Experiments find that SiO2 (HP tridymite, P63/mmc, 12 atoms per cell, high-temperature phase, listed with 460 C) has a volume of the conventional unit cell of 182.6 Å³. Experiment gives Cr2Ta (low-temperature, MgCu2 type, Fd-3m, 24 atoms per cell) a volume of the conventional unit cell of 337.3 Å³. Experiments find that Tl2ZnI4 (P21, Z = 2, diffraction) has a volume of the conventional unit cell of 541.2 Å³. Experiments find that SrFeO3 (perovskite, Pm-3m, 5 atoms per cell, cubic or pseudocubic cell) has a volume of the conventional unit cell of 57.92 Å³.